Simulation summary

Compound  Space group  System  measured  Method  Remark  Result
VIr3 on Si(111)  -  -  -  DFT (r2SCAN)  -  specific interfacial energy -0.82 J/m²
Bi2MgO4  C2/m  -  -  PBEsol+D3(BJ)  -  calculated E_gap 1.6 eV
AgCuCdSnSe4  I-4  -  -  r²SCAN+rVV10  -  Vzz at the Cd nucleus -4.42 ×10²¹ V/m²; quadrupole asymmetry parameter for cadmium 0.00; Vzz at the Sn nucleus 1.47 ×10²¹ V/m²; quadrupole asymmetry parameter for tin 0.00; Vzz at the Se nucleus 25.7 ×10²¹ V/m²; quadrupole asymmetry parameter for selenium 0.33
ZnBa2AsN  P2_1/m  -  -  r²SCAN+rVV10  -  specific heat capacity at constant volume cV (T = 298 K) 0.271 kJ/(kg K)
CrSi2  Fddd  +3% biaxial strain in the (001) plane, other dimensions held  -  DFT (PBEsol)  -  strain energy 27.48 meV per atom; direction-averaged in-plane stress σip (positive for tension) 11.65 GPa
ordered W0.5Mo0.5Co4Al  P3m1  -  -  DFT (r2SCAN)  doubtful  VRH shear modulus G 60.69 GPa; Young's modulus (Voigt–Reuss–Hill average) 164.9 GPa; stiffness matrix element C11 285.2 GPa; stiffness matrix element C12 160.4 GPa; stiffness matrix element C13 137.2 GPa; stiffness matrix element C33 308.9 GPa
Ge3Bi2Te6  R-3m  -  formation enthalpy = -266.9 kJ/mol (powder, 298 K, EMF of concentration cells)  rev-vdW-DF2  -  heat of formation -0.2 eV per atom
NiPt  R-3m  without spin polarization  -  DFT (PBEsol)  -  mean density of states in a window of roughly ±0.4 eV centred on EF 1.963 states/eV per atom; E − E(FM start) 51.42 meV per Ni atom
TiSrBaF6  Pc  -  -  r²SCAN+U  -  crystal density 4.55 g/cc; formation energy with respect to competing phases 59 meV per atom
PtLa2LiO6  P2_1/c  -  -  DFT (r2SCAN)  -  net magnetization 0.1 μ_B/atom
Mo4Nb3Ta2  P-3m1  -  -  DFT (r2SCAN)  -  hyperbolic bandwidth 0.00 eV; mean ε2 over 800–2500 nm (interband only, no Drude term) 38
ordered TiCo2In0.5Al0.5  P4/mmm  -  -  MACE-MPA-0 (machine-learned potential)  -  bulk elastic modulus 158 GPa
RhTa  P4/mmm  -  -  DFT-LDA  -  mean density of states in a window of roughly ±0.2 eV centred on EF 0.721 states/eV per atom; average Fermi velocity 6.468 10⁵ m/s
KSb2  C2/m  -  -  r²SCAN+rVV10  -  heat of formation -0.4 eV per atom
RhNiZrMg  F-43m  -  -  DFT (r2SCAN)  -  modulus of rigidity 27.9 GPa; Young's modulus 78.6 GPa; Poisson's ratio (μ) 0.41; crystal density 7.34 g/cc; bulk modulus B 144 GPa; universal anisotropy index A^U 12
InBiSe2  R3m  -  -  r²SCAN+rVV10 and r²SCAN  -  average ħω_LO 18 meV
Ir5NiNb2  Amm2  -  -  DFT (r2SCAN)  -  Nb 4d partial density of states at the Fermi level per eV per Nb atom 0.20; Ni 3d partial density of states at the Fermi level per eV per Ni atom 0.86; Ir 5d partial density of states at the Fermi level per eV per Ir atom 0.49
CuPt2Hf  I4/mmm  -  -  DFT (r2SCAN)  -  Im ε_inter at ħω = 3 eV 19; Im ε_inter at ħω = 5 eV 11
Li6O4  C2/m  -  -  DFT (r2SCAN)  -  heat of formation -1.7 eV per atom
Ga38Co39Zr3  P4/m  -  -  DFT (r2SCAN)  -  heat of formation -0.2 eV per atom
AlAsO4  Cmmm  -  -  r²SCAN+rVV10  -  net magnetization 0.0 μ_B/atom
Mn3Cu2O8  C2/m  temp. 300 K  -  r²SCAN+U  -  50% thermal conductivity accumulation frequency at 100 nm grain size 103 cm^-1; 90% thermal conductivity accumulation frequency at 100 nm grain size 286 cm^-1
Ni8Sb  I4/mmm  -  -  r²SCAN+SOC  -  MCA constant -0.56 MJ/m³; magnetocrystalline energy -0.045 meV per magnetic atom; spin magnetization 0.42 T
In3RhMgBa  Pmma  neutral rhodium vacancy (VRh), Rh-rich  -  DFT (r2SCAN)  -  formation energy before geometry optimization 1.72 eV; variation of the total magnetic moment 0.0 μ_B
AuNaO2  Cmcm  hole carriers  -  r²SCAN+SOC  -  thermopower at 300 K for a doping level of 1e+18 cm⁻³ 640 μV K⁻¹; thermopower at 300 K for a doping level of 1e+19 cm⁻³ 443 μV K⁻¹; thermopower at 300 K for a doping level of 1e+20 cm⁻³ 255 μV K⁻¹; thermopower at 300 K for a doping level of 1e+21 cm⁻³ 112 μV K⁻¹
Sn2La5Si2  Cmce  -  -  DFT (r2SCAN)  -  average QTAIM atomic volume of La 25.7 Å3; average QTAIM atomic volume of Sn 42.9 Å3; average QTAIM atomic volume of Si 32.4 Å3
ZrMg4N4  P-1  substitutional aluminum impurity at the zirconium site (AlZr), under the most favorable growth conditions for the defect  -  r²SCAN with HSE06 band edges  -  energy of defect formation with the Fermi level at the gap centre 0.66 eV
Lu2NO  Imma  -  -  DFT (r2SCAN)  -  mean density of states in a window of roughly ±0.4 eV centred on EF 0.216 states/eV per atom; total energy with respect to the R-3m-ordered phase 15.73 meV per atom
GeSi9  I-4  -  -  DFT (PBEsol)  -  lattice parameter a 8.626 Å; lattice constant c 5.456 Å; crystal density 2.662 g/cc; mean nearest-neighbour (NN) spacing 2.357 Å
Pd3Zn2Al  P-3m1  -  -  DFT (r2SCAN)  -  stiffness coefficient c11 251 GPa; stiffness coefficient c12 134 GPa; stiffness coefficient c13 106 GPa; stiffness coefficient c33 277 GPa; stiffness coefficient c44 31.9 GPa; stiffness coefficient c14 38.0 GPa
Y3La5P8  R-3m  -  -  r²SCAN+rVV10  -  product of resistivity and electron mean free path along the least favourable axis 400 ×10⁻¹⁶ Ω m²
Cs2Cu3SbF11  Pm  -  -  r²SCAN+U  -  maximum local magnetic moment 0.80 μ_B; magnetization 0.00 T; energy change from FM to the most stable non-FM ordering -20.9 meV per magnetic atom